DFT results

- B1 CTa: GGA-PBEsol isotropically averaged linear thermal expansion coefficient (TEC) at 300 K 5.414 ppm/K, Grüneisen coefficient at a temperature of 300 K 2.007, C_p(300 K) 37.40 J/(mol K), S_298.15 41.78 J/(mol K) [experiment: linear thermal expansion coefficient 6.6 10⁻⁶/K (293 to 1273 K), heat capacity 8.79 cal/(mol K) (298 K), standard entropy 10.13 cal/(mol K) (NaCl type, 298 K)]
- ZB AsGa, at 8 GPa: PET-OMAD-S (machine-learned potential) isotropically averaged linear thermal expansion coefficient (TEC) at 300 K 1.943 ppm/K, Grüneisen coefficient at a temperature of 300 K 0.321, C_p(300 K) 45.78 J/(mol K), S_298.15 65.12 J/(mol K) [experiment: AsGa (F-43m) at ambient pressure: Grüneisen parameter 0.75 (high-temperature value, thermal expansion), standard entropy 64 J/(mol K); AsGa (cubic, F-43m) at ambient pressure: linear thermal expansion coefficient 5.9 10⁻⁶/K; AsGa (zincblende, F-43m) at ambient pressure: heat capacity 50.6 J/(mol K) (300 K)]
- bcc Nb, at 6 GPa: GGA-PBEsol isotropically averaged linear thermal expansion coefficient (TEC) at 300 K 6.141 ppm/K, Grüneisen coefficient at a temperature of 300 K 1.547, C_p(300 K) 24.87 J/(mol K), S_298.15 34.37 J/(mol K) [experiment: Nb (Im-3m) at ambient pressure: linear thermal expansion coefficient 7.2 10⁻⁶/K (mean up to 100 C), heat capacity 24.9 J/(mol K), standard entropy 36.4 J/(mol K) (298.15 K, evaluated compilation); Nb (bcc, Im-3m) at ambient pressure: Grüneisen parameter 1.59]
- rock-salt PbTe in Fm-3m: GGA-PBE isotropically averaged linear thermal expansion coefficient (TEC) at 300 K 25.66 ppm/K, Grüneisen coefficient at a temperature of 300 K 2.598, C_p(300 K) 52.42 J/(mol K), S_298.15 113.66 J/(mol K) [experiment: linear thermal expansion coefficient 19.8 10⁻⁶/K (300 K), Grüneisen parameter 2 (approximate value), heat capacity 50.7 J/(mol K) (NaCl type, 300 K), standard entropy 110.1 J/(mol K) (298 K)]
- rock-salt CaO: PET-OMAD-S (machine-learned potential) isotropically averaged linear thermal expansion coefficient (TEC) at 300 K 12.01 ppm/K, Grüneisen coefficient at a temperature of 300 K 1.525, C_p(300 K) 43.10 J/(mol K), S_298.15 41.24 J/(mol K) [experiment: linear thermal expansion coefficient 13.8 10⁻⁶/K (rock salt), Grüneisen parameter 1.27, heat capacity 42.8 J/(mol K), standard entropy 38 J/(mol K) (298 K)]
- cubic AlN in F-43m: GGA-PBEsol isotropically averaged linear thermal expansion coefficient (TEC) at 300 K 3.071 ppm/K, Grüneisen coefficient at a temperature of 300 K 0.771, C_p(300 K) 30.58 J/(mol K), S_298.15 20.68 J/(mol K) [experiment: AlN (P63mc): heat capacity 30.2 J/(mol K) (300 K, tabulated as constant-volume specific heat), standard entropy 20.2 J/(mol K) (single crystal, 298 K); AlN (hexagonal, P63mc): linear thermal expansion coefficient 5.7 10⁻⁶/K]
- B1 HLi: GGA-PBE (remark: doubtful) isotropically averaged linear thermal expansion coefficient (TEC) at 300 K 30.39 ppm/K, Grüneisen coefficient at a temperature of 300 K 1.164, C_p(300 K) 28.24 J/(mol K), S_298.15 19.032 J/(mol K) [experiment: linear thermal expansion coefficient 34.8 10⁻⁶/K (298 K), heat capacity 27.9 J/(mol K) (298.15 K), standard entropy 20.01 J/(mol K) (298 K)]
- Ag3Rh in Pm-3m: PET-OMAD-S (machine-learned potential) isotropically averaged linear thermal expansion coefficient (TEC) at 300 K 14.85 ppm/K, Grüneisen coefficient at a temperature of 300 K 2.563, C_p(300 K) 99.72 J/(mol K), S_298.15 155.92 J/(mol K)